{"compound": "AlBP2", "space_group": "P3m1, #156", "method": "GGA-PBEsol", "density [g/cm³]": 2.623, "mean distance to the nearest neighbour [Å]": 2.080, "lattice constant a [Å]": 3.488, "lattice constant c [Å]": 5.993, "mean distance from the Al site to its 4 nearest neighbours [Å]": 2.290}
{"compound": "TiZnPb2O5", "space_group": "I4mm, #107", "method": "vdW-DF-cx", "density [g/cm³]": 7.50}
{"compound": "IrF3 (iridium(III) fluoride)", "space_group": "R-3c, #167", "method": "GGA-PBE", "hole mass (harmonic mean over directions) [m_e]": 2.217}
{"compound": "merenskyite (palladium ditelluride)", "measured": "volume 23.90 Å³/atom (113 K, diffraction)", "method": "WC", "volume [Å³ per atom]": 24.5}
{"compound": "KOH (caustic potash)", "space_group": "P21/c, #14", "method": "r²SCAN", "magnetic moment [μB per atom]": 0.00}
{"compound": "Ga6Ni7Nb6", "space_group": "P-4m2, #115", "method": "GGA-PBE", "density [g/cm³]": 7.89, "cohesive energy [eV/atom]": 5.14, "states at Fermi level [per eV per atom]": 0.20}
{"compound": "Al6WZr", "space_group": "P4/mmm, #123", "method": "GGA-PBEsol", "calculated band gap [eV]": 0.00}
{"compound": "Ti2Ba3GeO9", "space_group": "P-3m1, #164", "method": "r²SCAN", "volume [Å³ per atom]": 12.5}
{"compound": "AlVB4", "space_group": "Immm, #71", "method": "r²SCAN", "volume [Å³ per atom]": 8.1}
{"compound": "LiF (lithium fluoride)", "space_group": "Fm-3m, #225", "measured": "density 2.6 g/cm³ (single crystal, 293 K), cohesive energy 4.46 eV per atom (with the zero-point energy taken out)", "method": "r²SCAN", "density [g/cm³]": 2.71, "energy above competing phases [meV/atom]": -764, "cohesive energy [eV/atom]": 4.40}
{"compound": "AlGa3Fe8", "space_group": "Immm, #71", "method": "r²SCAN", "magnetic moment [μB per atom]": 1.65}
{"compound": "BiBaRa", "space_group": "I4/mmm, #139", "method": "r2SCAN+rVV10", "density [g/cm³]": 6.80, "energy above competing phases [meV/atom]": 28, "cohesive energy [eV/atom]": 3.10, "states at Fermi level [per eV per atom]": 0.41}